With linear response in PBEsol, we obtain for CO2Ti6 (P-31m, no. 162) an electron-phonon coupling λ of 0.80.
Calculations on the lead iron vanadium oxide Pb2FeVO6 (P4mm, no. 99) with r²SCAN+U yield a net magnetic moment of 0.00 μB/atom.
Calculations on ScAlN2 (R-3m) (+1.6% biaxial strain in the (0001) plane, other dimensions held) with HSE06 yield a theoretical smallest direct gap of 3.922 eV.
With r2SCAN, we obtain for Ca2RhH7 (Fm-3m) a volume of 9.5 Å³/atom.
Calculations on calcite BLuO3 (R-3c, no. 167) with PBEsol yield a formation energy of -3.14 eV/atom.
With r2SCAN, we obtain for the manganese copper carbide Mn3CuC (Pm-3m, no. 221) a net magnetic moment of 0.00 μB/atom.
With the Bethe-Salpeter equation (on r²SCAN's bands), we obtain for the indium niobium oxide InNbO4 (P2/c, no. 13) a binding energy of the lowest singlet exciton by the Bethe-Salpeter equation of 0.744 eV, a height of the first bright exciton above the lowest singlet of 103 meV, a total oscillator strength of the first bright exciton of 0.77 per nm³, a best-polarised oscillator strength of the first bright exciton of 2.3 per nm³ and a height of the lowest singlet exciton above the lowest triplet of 96.8 meV.
Calculations on beta-Ge3N4 (P63/m, no. 176) with PBEsol, averaged at 300 K yield a mean hole mass of 2.98 mₑ.
Calculations on the beryllium cobalt fluoride BeCoF6 (R-3, no. 148) with r²SCAN+U yield a net magnetic moment of 0.00 μB/atom.
With PBE, we obtain for the strontium chromium oxide Sr3Cr2O8 (R-3m, no. 166) a net magnetic moment of 0.15 μB/atom. In the lab, Sr3Cr2O8 (monoclinic, orbitally ordered, C2/c) shows a saturation moment per atom of 0.1515 μB (single crystal, in a saturating field, 1.5 K, pulsed high-field magnetisation).
With r2SCAN, we obtain for the calcium gallium niobium oxide Ca2GaNbO6 (R3, no. 146) a volume of 11.6 Å³/atom.
Calculations on rock-salt OSr (Fm-3m, no. 225) with PBE yield a bulk modulus of 85 GPa. When it is measured, the bulk modulus is 86.7 GPa (rocksalt).